At the r2SCAN+SOC level, MnFe3Al2 (Cmmm) shows a total spin magnetisation (μ₀M_spin) of 1.58 T.
According to r2SCAN meta-GGA, cristobalite-type BAsO4 (I-4) (remark: signs depend on the cell's orientation) has an electronic EO coefficient r13^el of -0.82 pm/V, an electronic EO coefficient r63^el of -1.21 pm/V, an electronic EO coefficient r51^el of -0.80 pm/V and an electronic EO coefficient r41^el of -1.19 pm/V.
According to r2SCAN+SOC, PdPt4Ag (P4/mmm) has a palladium orbital moment m_orb for S ∥ a of -0.010 μ_B.
At the r2SCAN with HSE06 band edges level, Pt7Cu on a 6H-SiC(000-1) substrate (remark: this method failed its lab check) shows an Ec − EF at the interface of 0.93 eV and an EF − Ev at the interface of 1.98 eV.
According to r2SCAN+SOC, holes in AuInSe2 (I-42m) has a Seebeck coefficient at 300 K and a carrier concentration of 1e+18 cm⁻³ of 600 uV/K, a Seebeck coefficient at 300 K and a carrier concentration of 1e+19 cm⁻³ of 402 uV/K, a Seebeck coefficient at 300 K and a carrier concentration of 1e+20 cm⁻³ of 210 uV/K and a Seebeck coefficient at 300 K and a carrier concentration of 1e+21 cm⁻³ of 68 uV/K.
According to r2SCAN+U, A-site-ordered perovskite EuCu3Mn4O12 has an Im ε_inter at ħω = 3 eV of 7.3 and an Im ε_inter at ħω = 5 eV of 6.3.
At the r2SCAN meta-GGA level, Mn2CoGe (Imm2) shows a crystallographic density Dx of 7.63 g/cm3, a decomposition energy (negative if stable) of 92 meV/atom, a cohesive energy of 3.89 eV/atom and a Fermi-level density of states of 0.56 per eV per atom.
According to DFT (PBEsol), Li3LuAs2 (P-3m1) (remark: without LO-TO splitting) has a highest optical phonon frequency at Γ of 464 cm^-1.
At the DFT (PBE) level, HoRh2 (Fd-3m) shows a V/N of 18 Å³ per atom. Experimentally, it has a volume of 17.06 Å³/atom (diffraction).
According to r2SCAN+U+rVV10, CrI3 (R-3) (at 600 K) has a median group speed of heat-carrying modes in the direction of best heat conduction of 1.2 km/s and a median phonon lifetime (heat-carrying modes, κ_max direction) of 7.2 ps.
At the r2SCAN meta-GGA level, GaB4N3P2 (Cm) shows a formation energy of -0.4 eV/atom.
At the r2SCAN meta-GGA level, Ta6MoIr (I4/mmm) shows a formation energy of -0.3 eV/atom.
At the HSE06 hybrid DFT level, Be on Ga's site next to N on O's site in β-Ga2O3 (C2/m) shows a μ_spin(q = -1) of 1 μ_B and a μ_spin(q = -2) of 0 μ_B.
According to r2SCAN meta-GGA, Sr3V2O8 (R-3m) has a crystallographic density Dx of 4.48 g/cm3, a decomposition energy (negative if stable) of -90 meV/atom and a cohesive energy of 6.01 eV/atom.
At the r2SCAN meta-GGA level, AgReF6 (R-3) shows an elastic shear modulus of 5 GPa and a Young's modulus of 13 GPa.
According to PET-OMAD-S (machine-learned potential), ReB2-type RuB2 (P63/mmc) (+2% uniaxial strain along [0001], other dimensions held) has a lowest Γ-point phonon frequency excluding acoustic modes (imaginary reported as negative) of 178.5 cm^-1.
According to r2SCAN+rVV10, a tetragonal NbP(001)/orthorhombic Ru4Si3(001) junction has a shortest nearest-neighbour distance across the interface of 2.42 angstrom.
According to r2SCAN+SOC, Ba2PbS3 (P-3m1) (remark: doubtful) has a direction-averaged hole mass mh (harmonic mean) of 0.950 mₑ.
At the r2SCAN with HSE06 band edges level, N on S's site in Cu2CdSnSe3S (Cm) (in the growth that favours it most) shows a defect formation energy at the valence band maximum (q = 0) of 3.23 eV and a defect formation energy at the valence band maximum (q = -1) of 3.27 eV.
According to r2SCAN with HSE06 band edges, a Be_i center in wurtzite-derived BeSiN2 (remark: further charges may be stable) has a ZPL energy for hole capture by the +1 charge state of 4.03 eV, a relaxation energy for hole capture in charge state +1 of 1.30 eV, a peak emission energy Eem for hole capture at charge +1 (if radiative) of 2.73 eV and an emission FWHM at 300 K for hole capture in charge state +1 of 0.85 eV.
At the r2SCAN meta-GGA level, Mg8CuGa2 (C2/m) shows a Cu-site Vzz of -0.93 ×10²¹ V/m², an EFG asymmetry parameter η at the Cu site of 0.22, an unsigned quadrupole coupling constant (QCC) of Cu of 4.96 MHz, a position of the highest-frequency peak in the copper NQR spectrum of 2.50 MHz, a Ga-site Vzz of 2.46 ×10²¹ V/m² and an EFG asymmetry parameter η at the Ga site of 0.89.
According to DFT (PBEsol), CdGa4P4Se (R3m) has a formation energy of -0.4 eV/atom.
At the r2SCAN meta-GGA level, CaYbAgSi3 (Fmmm) shows a density of electronic states at εF of 0.35 per eV per atom.
According to r2SCAN with HSE06 band edges, a Zr_i center in reidite (ZrSiO4) (in the growth limit that most favours this defect) (remark: further charges may be stable) has a defect formation enthalpy with the Fermi energy at midgap of 3.38 eV.
According to r2SCAN meta-GGA, RhCu7 (Fm-3m) has a crystallographic density Dx of 9.62 g/cm3, a decomposition energy (negative if stable) of 2 meV/atom, a cohesive energy of 4.09 eV/atom and a Fermi-level density of states of 0.46 per eV per atom.
At the PBEsol+DMFT level, Ti3Te2Se (R32) shows a largest long-lived d-shell local moment in the paramagnetic state of 0.088 μ_B, a largest equal-time local magnetic moment of any d shell of 1.671 μ_B and an effective mass enhancement of 1.237.
According to HSE06 hybrid DFT, Sr3SnTe4 (Pmm2) has a V/N of 37 Å³ per atom.
According to DFT (PBEsol), Hg2SnGeAs3P (P1) has a B0 of 60 GPa.
According to r2SCAN+rVV10, a cubic Si(111)/hexagonal Si3N4(0001) junction has an interface separation energy of 2.95 J/m^2 and a shortest nearest-neighbour distance across the interface of 1.84 angstrom.
According to r2SCAN+rVV10, the (001) surface of Ir4Si3As2Te3 (P-1) has a surface energy σ of 1.6 J/m^2.
At the PET-MAD-S 1.6 (machine-learned potential) level, Zr2TiAu (P42/mmc) shows a lowest Γ-point phonon frequency excluding acoustic modes (imaginary reported as negative) of 77.97 cm^-1.
At the HSE06 hybrid DFT level, Y2Cr2O7 (I41/a) shows a calculated bandgap of 2.0 eV.